DFT results

r2SCAN run on Ir2B3 (P6_3/mmc) (remark: doubtful: differences from other cells or methods may come from unequal k-meshes, smearings or other settings) finished: directionally averaged linear coefficient of thermal expansion (CTE) at 300 K = 6.966 10⁻⁶/K, Grüneisen coefficient at a temperature of 300 K = 2.010, entropy at 298.15 K = 106.80 J/(mol K)
r2SCAN run on Y3ScS4 (Pm-3m) finished: directionally averaged linear coefficient of thermal expansion (CTE) at 300 K = 12.46 10⁻⁶/K, Grüneisen coefficient at a temperature of 300 K = 1.996, constant-pressure heat capacity (Cp) at 300 K = 189.28 J/(mol K), entropy at 298.15 K = 241.04 J/(mol K)
PBEsol run on CsCl-type FeSi, pressure: 9 GPa finished: directionally averaged linear coefficient of thermal expansion (CTE) at 300 K = 7.567 10⁻⁶/K, Grüneisen coefficient at a temperature of 300 K = 1.975, constant-pressure heat capacity (Cp) at 300 K = 41.76 J/(mol K), entropy at 298.15 K = 36.14 J/(mol K); vs measured: FeSi (P213) at ambient pressure: linear thermal expansion coefficient 12.7 10⁻⁶/K (293 to 1343 K), heat capacity 11.4 cal/(mol K) (298 K), standard entropy 11 cal/(mol K) (298 K)
PET-OMAD-S (machine-learned potential) run on ScTiAl6 (Fm-3m) finished: directionally averaged linear coefficient of thermal expansion (CTE) at 300 K = 15.55 10⁻⁶/K, Grüneisen coefficient at a temperature of 300 K = 1.873, constant-pressure heat capacity (Cp) at 300 K = 182.32 J/(mol K), entropy at 298.15 K = 188.64 J/(mol K)
r2SCAN run on trigonal BaSi2 (P-3m1) finished: directionally averaged linear coefficient of thermal expansion (CTE) at 300 K = 10.42 10⁻⁶/K, Grüneisen coefficient at a temperature of 300 K = 1.127, constant-pressure heat capacity (Cp) at 300 K = 69.48 J/(mol K), entropy at 298.15 K = 93.63 J/(mol K); vs measured: BaSi2 (Pnma): linear thermal expansion coefficient 8.2 10⁻⁶/K (293 to 923 K)
PET-OMAD-S (machine-learned potential) run on CsCl-type ScCu finished: directionally averaged linear coefficient of thermal expansion (CTE) at 300 K = 13.72 10⁻⁶/K, Grüneisen coefficient at a temperature of 300 K = 1.554, constant-pressure heat capacity (Cp) at 300 K = 48.56 J/(mol K), entropy at 298.15 K = 74.00 J/(mol K)
r2SCAN run on L12 ScAl3 finished: directionally averaged linear coefficient of thermal expansion (CTE) at 300 K = 11.74 10⁻⁶/K, Grüneisen coefficient at a temperature of 300 K = 1.532, constant-pressure heat capacity (Cp) at 300 K = 90.56 J/(mol K), entropy at 298.15 K = 91.64 J/(mol K); vs measured: linear thermal expansion coefficient 16 10⁻⁶/K (polycrystal, 298 to 1173 K, push-rod dilatometry)
r2SCAN run on MgYCu2 (Fm-3m) finished: directionally averaged linear coefficient of thermal expansion (CTE) at 300 K = 15.97 10⁻⁶/K, Grüneisen coefficient at a temperature of 300 K = 1.622, constant-pressure heat capacity (Cp) at 300 K = 99.52 J/(mol K), entropy at 298.15 K = 154.72 J/(mol K)
r2SCAN run on Mo6AlSn (Pm-3) finished: directionally averaged linear coefficient of thermal expansion (CTE) at 300 K = 6.097 10⁻⁶/K, Grüneisen coefficient at a temperature of 300 K = 1.764, constant-pressure heat capacity (Cp) at 300 K = 187.44 J/(mol K), entropy at 298.15 K = 223.36 J/(mol K)
PET-OMAD-S (machine-learned potential) run on RhSi2 (Fm-3m) finished: directionally averaged linear coefficient of thermal expansion (CTE) at 300 K = 7.241 10⁻⁶/K, Grüneisen coefficient at a temperature of 300 K = 1.468, constant-pressure heat capacity (Cp) at 300 K = 66.42 J/(mol K), entropy at 298.15 K = 74.10 J/(mol K)
PBEsol run on chalcopyrite AgGaSe2 (I-42d) finished: directionally averaged linear coefficient of thermal expansion (CTE) at 300 K = 4.925 10⁻⁶/K, Grüneisen coefficient at a temperature of 300 K = 0.548, constant-pressure heat capacity (Cp) at 300 K = 95.44 J/(mol K), entropy at 298.15 K = 162.92 J/(mol K); vs measured: linear thermal expansion coefficient 7.1 10⁻⁶/K (300 K), standard entropy 159.6 J/(mol K) (298 K, EMF)
PET-OMAD-S (machine-learned potential) run on PtSi2 (Fm-3m) finished: directionally averaged linear coefficient of thermal expansion (CTE) at 300 K = 10.38 10⁻⁶/K, Grüneisen coefficient at a temperature of 300 K = 2.018, constant-pressure heat capacity (Cp) at 300 K = 67.59 J/(mol K), entropy at 298.15 K = 80.55 J/(mol K)
PET-OMAD-S (machine-learned potential) run on zircon-type HfSiO4 finished: directionally averaged linear coefficient of thermal expansion (CTE) at 300 K = 2.640 10⁻⁶/K, Grüneisen coefficient at a temperature of 300 K = 0.666, constant-pressure heat capacity (Cp) at 300 K = 101.58 J/(mol K), entropy at 298.15 K = 92.28 J/(mol K); vs measured: linear thermal expansion coefficient 3.6 10⁻⁶/K (298 to 1573 K, XRD)
PET-OMAD-S (machine-learned potential) run on Co2AlSi3 (Pn-3m) finished: directionally averaged linear coefficient of thermal expansion (CTE) at 300 K = 14.71 10⁻⁶/K, Grüneisen coefficient at a temperature of 300 K = 2.526, constant-pressure heat capacity (Cp) at 300 K = 132.72 J/(mol K), entropy at 298.15 K = 126.24 J/(mol K)
r2SCAN run on rocksalt GaN finished: directionally averaged linear coefficient of thermal expansion (CTE) at 300 K = 11.66 10⁻⁶/K, Grüneisen coefficient at a temperature of 300 K = 2.459, constant-pressure heat capacity (Cp) at 300 K = 40.48 J/(mol K), entropy at 298.15 K = 38.36 J/(mol K); vs measured: GaN (P63mc): linear thermal expansion coefficient 3.37 10⁻⁶/K (295 K), heat capacity 36 J/(mol K), standard entropy 36.4 J/(mol K) (at 298 K, by low-temperature heat-capacity calorimetry)
PBEsol run on BiScO3 (R3c) finished: directionally averaged linear coefficient of thermal expansion (CTE) at 300 K = 6.865 10⁻⁶/K, Grüneisen coefficient at a temperature of 300 K = 0.856, constant-pressure heat capacity (Cp) at 300 K = 103.80 J/(mol K), entropy at 298.15 K = 117.85 J/(mol K)
PET-OMAD-S (machine-learned potential) run on LuScSi2O7 (C2) finished: directionally averaged linear coefficient of thermal expansion (CTE) at 300 K = 4.193 10⁻⁶/K, Grüneisen coefficient at a temperature of 300 K = 0.721, constant-pressure heat capacity (Cp) at 300 K = 191.5 J/(mol K), entropy at 298.15 K = 190.2 J/(mol K)
r2SCAN run on GaP (P42/mnm) finished: directionally averaged linear coefficient of thermal expansion (CTE) at 300 K = 4.658 10⁻⁶/K, Grüneisen coefficient at a temperature of 300 K = 0.655, constant-pressure heat capacity (Cp) at 300 K = 43.76 J/(mol K), entropy at 298.15 K = 52.38 J/(mol K); vs measured: GaP (F-43m): Grüneisen parameter 0.76 (high-temperature value, thermal expansion), heat capacity 43.2 J/(mol K) (300 K), standard entropy 12.5 cal/(mol K) (298 K); GaP (sphalerite, F-43m): linear thermal expansion coefficient 4.7 10⁻⁶/K
PET-OMAD-S (machine-learned potential) run on SnSiO4 (C222_1) finished: directionally averaged linear coefficient of thermal expansion (CTE) at 300 K = 14.03 10⁻⁶/K, Grüneisen coefficient at a temperature of 300 K = 0.215, constant-pressure heat capacity (Cp) at 300 K = 103.32 J/(mol K), entropy at 298.15 K = 122.64 J/(mol K)
PBEsol run on LuRu (Pm-3m) finished: directionally averaged linear coefficient of thermal expansion (CTE) at 300 K = 9.106 10⁻⁶/K, Grüneisen coefficient at a temperature of 300 K = 1.661, constant-pressure heat capacity (Cp) at 300 K = 50.32 J/(mol K), entropy at 298.15 K = 79.98 J/(mol K)
PET-OMAD-S (machine-learned potential) run on PtIn2 (Fm-3m) finished: directionally averaged linear coefficient of thermal expansion (CTE) at 300 K = 12.41 10⁻⁶/K, Grüneisen coefficient at a temperature of 300 K = 1.962, constant-pressure heat capacity (Cp) at 300 K = 74.55 J/(mol K), entropy at 298.15 K = 129.66 J/(mol K)
PBEsol run on AgGaTe2 (I-42d) finished: directionally averaged linear coefficient of thermal expansion (CTE) at 300 K = 6.622 10⁻⁶/K, Grüneisen coefficient at a temperature of 300 K = 0.726, constant-pressure heat capacity (Cp) at 300 K = 97.00 J/(mol K), entropy at 298.15 K = 177.40 J/(mol K); vs measured: linear thermal expansion coefficient 4.2 10⁻⁶/K, standard entropy 186.8 J/(mol K) (298 K, EMF)
r2SCAN run on M-YTaO4 (C2/c) finished: directionally averaged linear coefficient of thermal expansion (CTE) at 300 K = 7.159 10⁻⁶/K, Grüneisen coefficient at a temperature of 300 K = 1.360, constant-pressure heat capacity (Cp) at 300 K = 114.24 J/(mol K), entropy at 298.15 K = 113.70 J/(mol K); vs measured: linear thermal expansion coefficient 10 10⁻⁶/K (polycrystal, 298 to 1673 K, push-rod dilatometry); YTaO4 (M' monoclinic, P2/c): standard entropy 115.6 J/(mol K) (powder, 298 K, cryogenic heat capacity measurements)
PBEsol run on Ru4AlGe3 (Im-3m) finished: directionally averaged linear coefficient of thermal expansion (CTE) at 300 K = 9.965 10⁻⁶/K, Grüneisen coefficient at a temperature of 300 K = 2.455, constant-pressure heat capacity (Cp) at 300 K = 190.32 J/(mol K), entropy at 298.15 K = 236.24 J/(mol K)